Computed values

When KCuFe2O4 (space group P-6m2, No. 187) is calculated with r2SCAN+U, the volume is 12.0 Å³ per atom. When tetragonal BiOBr (space group P4/nmm) is calculated with PBE+D3, the volume is 21.0 Å³ per atom. In the lab, BiOBr (P4/nmm) shows a volume of 20.64 Å³/atom (diffraction). We ran DFT (r2SCAN) on HfMoMn (space group Imma, No. 74) and found that its volume is 16.5 Å³ per atom. When Tl2AsBi (space group I-42d, No. 122) is calculated with DFT (r2SCAN), the volume is 35.6 Å³ per atom.